With r2SCAN, we obtain for cubic La2Pd6H (Fm-3m) a compression modulus of 123 GPa. With r2SCAN+rVV10, we obtain for Ta3SBr7 (Cm) a principal component of the electric field gradient at the sulfur site of -1.47 ×10²¹ V/m², an EFG asymmetry parameter η at the S site of 0.02, a S quadrupolar coupling constant CQ (absolute value) of 2.47 MHz and a highest pure quadrupole resonance frequency of sulfur of 1.24 MHz. With r2SCAN+U, we obtain for NiAs2O6 (P-31m) (at 600 K) a κL along a in a single 100 nm grain of 8.6 W m-1 K-1, a lattice thermal conductivity κL of an individual 100 nm crystallite along the b axis of 8.6 W m-1 K-1 and a lattice thermal conductivity κL of an individual 100 nm crystallite along the c axis of 4.7 W m-1 K-1. Calculations on a (1 3 1) slab of orthorhombic SrPdSnSb (Cmcm) with r2SCAN+rVV10 yield a workfunction of 3.93 eV. Calculations on holes in Ba2SrB2S6 (C2/m) with HSE06 with spin–orbit coupling yield a thermoelectric power (TEP) at 300 K with doping of 1e+18 per cubic centimetre of 564 μV K⁻¹, a thermoelectric power (TEP) at 300 K with doping of 1e+19 per cubic centimetre of 367 μV K⁻¹, a thermoelectric power (TEP) at 300 K with doping of 1e+20 per cubic centimetre of 178 μV K⁻¹ and a thermoelectric power (TEP) at 300 K with doping of 1e+21 per cubic centimetre of 55 μV K⁻¹. With r2SCAN, we obtain for tetragonal La2CuAl7 (P-4m2) an average Bader charge of La of 1.35 e, an average Bader charge of Cu of -1.11 e and an average Bader charge of Al of -0.23 e. With HSE06 with spin–orbit coupling, we obtain for orthorhombic AgNbS3 (Cmcm) an intrinsic conductivity normalised by the relaxation time τ at 300 K of 0.0051 ×10¹⁸ per Ω m s, an intrinsic conductivity normalised by the relaxation time τ at 600 K of 0.21 ×10¹⁸ per Ω m s and an intrinsic conductivity normalised by the relaxation time τ at 900 K of 0.93 ×10¹⁸ per Ω m s. With PBEsol, we obtain for Ga at the Ge position (4-fold site) in tetragonal BaIrGe3 (I4mm) (1-in-15 replacement) an average DOS within approximately ±0.4 eV of the Fermi level of 0.435 states/eV per atom. Calculations on tetragonal In2NpCl6 (P42/mnm) with r2SCAN+U yield a Np–Cl nearest-neighbor distance of 2.61 Å and an In–Cl nearest-neighbor distance of 3.11 Å. Calculations on Pd2CuSn (P4/mmm) with rev-vdW-DF2 yield an average DOS within approximately ±0.2 eV of the Fermi level of 0.411 states/eV per atom and an average vF of 6.689 10⁵ m/s. Calculations on tetragonal Sr2Cu4AsP3 (P-4m2) with r2SCAN yield a number of electrons in occupied 3p states per P atom of 4.3 and a phosphorus 3p band centre (filled states only, Fermi level at zero) of -3.40 eV. Calculations on ZnIn2SiO6 (R-3) with r2SCAN yield an average electron effective mass of 0.26 m0. Calculations on cubic Zr3AlC4 (Pm-3m) with r2SCAN yield a calculated density of 5.81 g/cm^3, an energy above the lowest-energy combination of other phases of 330 meV atom⁻¹, a cohesive energy of the solid of 6.88 eV per atom and a D(EF) of 0.38 per eV per atom. Calculations on D019 ZrNi3 (P63/mmc) with r2SCAN yield a principal component of the electric field gradient at the zirconium site of -3.21 ×10²¹ V/m², an EFG asymmetry parameter η at the Zr site of 0.00, a Zr quadrupolar coupling constant CQ (absolute value) of 13.7 MHz, a highest pure quadrupole resonance frequency of zirconium of 4.10 MHz, a principal component of the electric field gradient at the nickel site of 3.30 ×10²¹ V/m² and an EFG asymmetry parameter η at the Ni site of 0.90. Calculations on orthorhombic La2AuInTe5 (Cmc21) with r2SCAN+rVV10 yield a K/μ of 2.29, a speed of longitudinal sound waves of 3.31 km s⁻¹, a S-wave velocity VS of 1.74 km s⁻¹, a mean sound speed of 1.95 km s⁻¹, a T_Debye of 183 K and a glass limit of κ_lat of 0.38 W m-1 K-1. Calculations on orthorhombic TiFeAl (Cmcm) with r2SCAN with spin–orbit coupling yield a spin magnetization of 0.36 T. Calculations on tetragonal PdAu2 (I4/mmm) with r2SCAN yield a Pd 4d partial density of states at the Fermi level per eV per Pd atom of 0.49 and an Au 5d partial density of states at the Fermi level per eV per Au atom of 0.11. With r2SCAN, we obtain for tetragonal TaNbFe2 (P4/mmm) a Ta 5d partial density of states at the Fermi level per eV per Ta atom of 0.57, a Nb 4d partial density of states at the Fermi level per eV per Nb atom of 0.83 and a Fe 3d partial density of states at the Fermi level per eV per Fe atom of 0.48. Calculations on hexagonal BaLaNi4Si2 (P-6m2) with r2SCAN yield an average Bader volume per Ba atom of 27.7 Å3, an average Bader volume per La atom of 22.6 Å3, an average Bader volume per Ni atom of 15.6 Å3 and an average Bader volume per Si atom of 18.1 Å3. Calculations on tetragonal RhIrO4 (I41md) with r2SCAN yield a compression modulus of 280 GPa. Calculations on a (1 1 0) slab of cubic ZrRuSb (F-43m) (film 19.9 angstroms in thickness) with PBEsol yield an average DOS within approximately ±0.2 eV of the Fermi level of 1.203 states/eV per atom. Calculations on tetragonal Hf2Pt2AlSb (I-42d) with HSE06 with spin–orbit coupling yield an undoped a-axis Seebeck coefficient at 600 K of -206 μV K⁻¹, an undoped a-axis Seebeck coefficient at 900 K of -208 μV K⁻¹, an undoped c-axis Seebeck coefficient at 600 K of -152 μV K⁻¹ and an undoped c-axis Seebeck coefficient at 900 K of -154 μV K⁻¹. With HISS, we obtain for triclinic Zn2Si33C35 (P1) (middle dopant pair) a calculated largest energy gap near the Fermi level of 2.015 eV, a calculated energy gap between occupied and unoccupied states of 0.351 eV, a total spin moment per cell of 4 μB and a largest atomic spin magnetic moment of 0.395 μB. With PBEsol, we obtain for hexagonal RbY2InS4 (P-6m2) (under biaxial strain of -1% in the (11-20) plane) a lowest optical phonon frequency at Γ (imaginary shown as negative) of 45.26 1/cm, a mean clamped-ion dielectric constant of 6.638 and a static refractive index n(0) averaged over directions of 2.576. With DD-r2SCANH, we obtain for K2Ti4O9 (C2/m) (at 12 GPa) a calculated minimum vertical band gap of 5.962 eV. In the lab, K2Ti4O9 (C2/m) at ambient pressure shows a band gap of 3.54 eV (optical absorption edge). With r2SCAN, we obtain for tetragonal KRuRhAs2 (I-4m2) a hyperbolic window width of 0.04 eV and an average interband ε₂ between 800 and 2500 nm of 5.3. Calculations on hexagonal Y5Pb3 (P63/mcm) with r2SCAN yield a magnetic polarization J of 0.020 T and a spin polarization at the Fermi level of 2 %. Calculations on tetragonal AmAtF (P4/nmm) with r2SCAN+rVV10 yield a net magnetization of 0.00 Bohr magnetons per atom. Calculations on W at the Zn position in wurtzite zinc selenide (1-in-18 replacement) with HSE06 (remark: doubtful) yield a calculated largest energy gap near the Fermi level of 0.626 eV. When undoped ZnSe (wurtzite, P63mc) is measured, the band gap is 2.8 eV. With HSE06, we obtain for GeSi3 (R3m) a calculated Eg of 1.06 eV. With r2SCAN+rVV10, we obtain for monoclinic CeAg2HgCl8 (P2/m) a principal component of the electric field gradient at the silver site of -0.31 ×10²¹ V/m². With r2SCAN+rVV10, we obtain for monoclinic Al(NO3)3·6H2O (C2/c) a heat of formation of -1.03 eV per atom. Measurements on Al(NO3)3(H2O)6 (phase not stated) find a formation enthalpy of -680.89 kcal/mol (298 K).